Measured properties

formula, source, unit cell volume
"Rb2SiH6 (Fm-3m, 36 atoms per cell, powder X-ray diffraction)", experimental, "542.8 Å³, or 15.08 Å³ per atom"
"Te3P2O11 (P21/c, Z = 4, diffraction)", experimental, "881.7 Å³, or 13.78 Å³ per atom"